Au4SnBi5 (#12) was studied in r2SCAN+rVV10, where its volume per atom equals 27.1 Å^3/atom.

In experiments on BaAuSb (P63/mmc), the volume is 30.23 Å³/atom (diffraction). Within DFT-r2SCAN, BaAuSb (#194) is found to have a volume per atom of 31.3 Å^3/atom.